{"compound": "rhombohedral TlNaS2", "space_group": "R-3m, No. 166", "system": "T/K = 300", "method": "r²SCAN", "lattice thermal conductivity [W/(m·K)]": 1.4, "isotope-pure lattice thermal conductivity (LTC) [W/(m·K)]": 1.4, "lattice thermal conductivity at a grain size of 100 nm [W/(m·K)]": 1.2, "lattice thermal diffusivity (D_lat) [mm²/s]": 0.79, "volumetric heat capacity at constant volume [MJ/(m³ K)]": 1.77, "specific-heat-weighted anharmonic phonon linewidth in percent of frequency": 7.3}
{"compound": "monoclinic IrSb2", "space_group": "P21/c, No. 14", "system": "T/K = 300", "method": "r²SCAN", "lattice thermal conductivity [W/(m·K)]": 18, "isotope-pure lattice thermal conductivity (LTC) [W/(m·K)]": 19, "lattice thermal conductivity at a grain size of 100 nm [W/(m·K)]": 8.7, "lattice thermal diffusivity (D_lat) [mm²/s]": 10, "volumetric heat capacity at constant volume [MJ/(m³ K)]": 1.77, "specific-heat-weighted anharmonic phonon linewidth in percent of frequency": 0.23}
{"compound": "orthorhombic AgCaSb", "space_group": "Pnma, No. 62", "system": "T/K = 300", "method": "r²SCAN", "lattice thermal conductivity (κ_l) along [100] [W/(m·K)]": 0.62, "lattice thermal conductivity κ_l in the b direction [W/(m·K)]": 0.58, "κ_L along c [W/(m·K)]": 0.61, "experiment": "thermal conductivity 0.59 W/(m K) (polycrystal, 98% dense, 300 K, less the electrons' part, laser flash with Dulong-Petit heat capacity)"}
{"compound": "hexagonal Sc2Te3O9", "space_group": "P63/m, No. 176", "system": "T/K = 600", "method": "r²SCAN", "lattice thermal conductivity (κ_l) along [100] [W/(m·K)]": 0.78, "lattice thermal conductivity κ_l in the b direction [W/(m·K)]": 0.78, "κ_L along c [W/(m·K)]": 1.9}